Computed values

Q: What does PBE0@PBE give for GaAl₃P₂As₂ [P-4m2, No. 115]?
A: The calculated band gap is 2.80 eV.

Q: What does HSE06 give for LaSeF [P63/mmc]?
A: The calculated band gap is 2.62 eV.
When it is measured, the band gap is 2.81 eV (powder, diffuse reflectance).

Task: estimate the HSE06@PBE result for NaYS₂ [R-3m, No. 166].
Answer: calculated band gap 3.33 eV
Measurements on NaYS2 (R-3m) find an optical gap of 4.01 eV (at room temperature, from photoluminescence excitation spectra, on an Eu-doped single crystal).

Q: What does PBE give for IrSn [P6₃/mmc, No. 194] (at the lattice parameters of AuSn)?
A: The calculated band gap is 0.00 eV.

Q: What does GW (G0W0@LDA) give for rhombohedral KNbO₃ [R3m, No. 160] (+1% [0001] uniaxial strain)?
A: The calculated band gap is 3.66 eV.

Q: What does HSE06 give for BaZrSe₃ [Cmc2₁, No. 36]?
A: The calculated band gap is 0.12 eV.

Task: estimate the r2SCAN result for Ce₂YScO₆ [P2₁/c, No. 14].
Answer: calculated band gap 0.79 eV

Q: What does DD-r²SCANH with spin-orbit coupling give for KInO₂ [R-3m, No. 166]?
A: The calculated band gap is 5.04 eV.

Task: estimate the r²SCANh result for InSnF₃ [P4mm, No. 99].
Answer: calculated band gap 3.92 eV

Q: What does HSE06@PBE give for GaBP₂ [P-4m2, No. 115]?
A: The calculated band gap is 1.07 eV.

Task: estimate the r²SCAN+rVV10 result for YI [R-3m, No. 166].
Answer: calculated band gap 0.00 eV

Task: estimate the HSE06 result for cubic perovskite CsHgCl₃.
Answer: calculated band gap 0.50 eV

Q: What does r²SCAN+D4 give for SbBr4Cl [Cmcm]?
A: The calculated band gap is 0.88 eV.

Task: estimate the PBE0@PBE result for Li2O [Fm-3m].
Answer: calculated band gap 7.36 eV
When Li2O (Fm-3m) is measured, the band gap is 8.0 eV.

Task: estimate the HSE06 result for NaLiS [P2₁3, No. 198].
Answer: calculated band gap 3.88 eV

Q: What does HSE06 give for TaNbO₅ [P2₁/m, No. 11]?
A: The calculated band gap is 3.29 eV.

Task: estimate the optB88-vdW result for Ca₃Tl₂Cd [P-3m1, No. 164].
Answer: calculated band gap 0.00 eV

Q: What does LDA give for KLaCu₂Sb₂ [P-3m1, No. 164]?
A: The calculated band gap is 0.00 eV.

Task: estimate the WC result for B₃N₂As [I-4m2, No. 119] ((001) plane strained biaxially by +0.8%).
Answer: calculated band gap 0.76 eV

Task: estimate the TPSS result for In₃Ga₂AlSb₆ [P3m1, No. 156].
Answer: calculated band gap 0.00 eV

Task: estimate the PBE+SOC result for a slab model of the (100) surface of SrSnP (thickness ≈ 9 Å, indices referred to the ordered cell).
Answer: calculated band gap 0.00 eV

Q: What does an optimally tuned hybrid with spin-orbit coupling give for Mg₂PoTe [I-42d, No. 122]?
A: The calculated band gap is 2.73 eV.

Q: What does HSE06 give for CdSb2O6 [P-31m]?
A: The calculated band gap is 3.63 eV.
Measurements on it find an optical gap of 3.48 eV (at an unstated temperature, from a diffuse-reflectance Tauc plot, on a powder).

Task: estimate the HSE06 result for AgBiSnS₃ [Pmn2₁, No. 31].
Answer: calculated band gap 1.34 eV

Q: What does PBEsol give for TiSi2O6 [C2] (+1% biaxial strain in the (100) plane)?
A: The calculated band gap is 4.24 eV.

Task: estimate the r²SCAN+rVV10 result for BaUO4 [R-3m].
Answer: calculated band gap 2.16 eV

Task: estimate the PBE result for Sr2TiN2Br2 [I4/mmm] (at 10 GPa) (remark: doubtful: the gap is so narrow that the bands may be crossed or inverted).
Answer: calculated band gap 0.07 eV

Q: What does PBEsol+D3 give for GeSi₃C₃Sn(11-20) [P3m1, No. 156] (8.5 Å slab)?
A: The calculated band gap is 0.00 eV.

Task: estimate the r2SCAN result for K2ZrO3 [C2/m].
Answer: calculated band gap 4.62 eV

Q: What does r2SCAN give for MoSi₃C₄ [P3m1, No. 156]?
A: The calculated band gap is 0.00 eV.

Q: What does r²SCAN+U give for Ba₃FeO₅ [Ibam, No. 72]?
A: The calculated band gap is 0.31 eV.

Q: What does r2SCAN give for CaGdMg2Au4 [P4/mmm]?
A: The calculated band gap is 0.00 eV.